Simulation summary

tetragonal Cu2La2O2STe (space group P4mm, tetragonal), Zr on the La site, site 1b at 0.5 0.5 0.27; DFT-HSE06; transition level above valence band (+1/0) 1.65 eV; transition level below conduction band (+1/0) 0.65 eV
Mn2GeBr6 (space group C2/m), Fe substituting for Mn, 1 in 8; revM06; net spin moment of the cell 39 μB; largest spin moment on one atom 4.609 μB
Ni3Sn (space group Fm-3m); DFT-r2SCAN; states at Fermi level with spin-orbit coupling 0.66 per eV per atom
tetragonal Cu2In2NiPdZr2 (space group P-4m2, tetragonal); revTPSS; volume 16.1 Å³/atom
cubic IrRhV6 (space group Pm-3, cubic); DFT-r2SCAN; colour CIELAB (L*) 85; colour CIELAB (a*) 1; colour CIELAB (b*) 3; colour CIELAB (C*) 3
BaBe2Si2O7 (space group Pmn21), Be vacancy; r2SCAN with HSE06 band edges (remark: further charges may be stable); zero phonon line (electron capture at charge -1) 5.39 eV; mean phonon energy (electron capture at charge -1) 76 meV; emission peak if radiative (electron capture at charge -1) 4.29 eV
MoV2S6 (space group R-3), +2.4% uniaxial strain along [11-20], other dimensions held; r2SCAN+rVV10; lowest optical phonon at the zone centre (negative if imaginary) -79.54 cm⁻¹
monoclinic O8TiZn4Zr (space group C2/m, monoclinic); DFT-r2SCAN; bulk modulus 167 GPa
monoclinic Br2LaS2Sb (space group P2_1/c, monoclinic), Eu on the La site, site 4e at 0.38 0.62 0.26, in the growth that favours it most; r2SCAN+rVV10 with HSE06 band edges; formation energy with Fermi level in mid gap 0.10 eV
monoclinic BaCl8GePb2 (space group P2/m, monoclinic); r2SCAN+rVV10; nearest neighbours (Ge–Cl) 2.76 Å; nearest neighbours (Pb–Cl) 2.92 Å; nearest neighbours (Ba–Cl) 3.05 Å
orthorhombic Al5Ca2Cu3 (space group Ibam, orthorhombic); DFT-r2SCAN; interband ε2 (0.5 eV) 94; interband ε2 (0.75 eV) 42; interband ε2 (1 eV) 23; interband ε2 (1.25 eV) 17; interband ε2 (1.5 eV) 16; interband ε2 (2 eV) 11
Rb2CaNiBr6 (space group Fm-3m); r2SCAN+U+rVV10; energy above hull 46 meV/atom; density 4.02 g/cm³
triclinic C16H11ClO (space group P1, triclinic); r2SCAN+D3(BJ); volume 9.9 Å³/atom; vs experiment: volume 10.22 Å³/atom (100 K, diffraction)
rhombohedral CoO3Pt (space group R-3, rhombohedral); r2SCAN+U; net magnetic moment 0.00 μB/atom
ZnAl2Te4(100) [I-4]/Ba2ZnN2(001) [I4/mmm]; r2SCAN+rVV10; work of separation 0.47 J/m²; shortest distance across 3.16 Å; interface dipole 3.20 eV
tetragonal AlGaO4S2Y2 (space group I4mm, tetragonal); BEEF-vdW; shear modulus (Hill average) 60.10 GPa; Young's modulus (Hill average) 152.0 GPa; highest zone-centre vibration of the computed cell 648.0 cm⁻¹; energy of mixing from YAlO2S and YGaO2S in the P4mm structure 2.323 meV/atom; Poisson's ratio (Hill average) 0.265; longitudinal speed of sound in a polycrystal 6.587 km/s
orthorhombic N4NpTb2 (space group Pbam, orthorhombic); DFT-r2SCAN; distance to the next valence band of its spin 0.00 eV
orthorhombic CeCsSe4Si (space group P2_12_12_1, orthorhombic); r2SCAN+rVV10; nearest neighbours (Si–Se) 2.25 Å; nearest neighbours (Ce–Se) 3.01 Å; nearest neighbours (Cs–Se) 3.53 Å
α-barium dichromate; DFT-r2SCAN; elastic constant (C44) 13.0 GPa; elastic constant (C55) 19.4 GPa; elastic constant (C66) 20.5 GPa; elastic constant (C15) -0.3 GPa; elastic constant (C25) -5.2 GPa; elastic constant (C35) -4.1 GPa
rhombohedral BrIPb (space group R-3m, rhombohedral), -1% biaxial strain in the (0001) plane; HSE12s; computed band gap 2.71 eV
DyCoC2 (space group Amm2); DFT-r2SCAN; permittivity at 633 nm (ε1) 5.0; permittivity at 633 nm (ε2) 12
tetragonal nickel chromite; r2SCAN+U; electrons per atom (filled shells, Ni 3d) 8.1; band centre from the valence band top (filled shells, Ni 3d) -3.85 eV; electrons per atom (filled shells, Cr 3d) 4.1; band centre from the valence band top (filled shells, Cr 3d) -2.52 eV; electrons per atom (filled shells, O 2p) 5.1; band centre from the valence band top (filled shells, O 2p) -4.12 eV
orthorhombic CuGe2Nd (space group Cmcm, orthorhombic); DFT-r2SCAN; bulk modulus 94 GPa
rhombohedral NiTe (nickel(II) telluride) (space group R3m, rhombohedral), (11-20) face, 5.2 Å film; DFT-r2SCAN; mean distance to the nearest neighbour 2.459 Å; distance between the film's outermost nuclei 3.744 Å; shortest distance between two atoms 2.384 Å
monoclinic C16H16BrNO5 (space group P2_1, monoclinic); r2SCAN+rVV10; distance to the next valence band 0.00 eV
MnSe (space group P-3m1), +1% biaxial strain in the (0001) plane; rev-vdW-DF2; net magnetic moment 0.00 μB/atom
triclinic Au8CaSb3 (space group P1, triclinic); DFT-r2SCAN; mean Bader basin volume (Ca) 13.5 Å³; mean Bader basin volume (Au) 21.0 Å³; mean Bader basin volume (Sb) 23.1 Å³
orthorhombic IrLaSe3 (space group Pnma, orthorhombic); DFT-r2SCAN; nearest neighbours (Ir–Se) 2.48 Å; nearest neighbours (La–Se) 3.07 Å
Sr2MgMoO6 (space group I4/m), O vacancy, site 4e at 0 0 0.26; DD-RSH-CAM (remark: further charges may be stable); transition level above valence band (+2/+1) 3.53 eV; transition level below conduction band (+2/+1) 1.11 eV
hexagonal InSSc2 (space group P6_3/mmc, hexagonal); r2SCAN+rVV10; share of the equilibrium shape on {0001} 3.5 %
tetragonal La2Mn2O3S2 (space group I4/mmm, tetragonal); PET-OMat-S (machine-learned potential); lowest optical phonon at the zone centre (negative if imaginary) 20.54 cm⁻¹
amorphous Sc0.8B0.2O1.5 on 4H-SiC; r2SCAN with hybrid band edges (remark: a learned potential made the glass); hole barrier 2.213 eV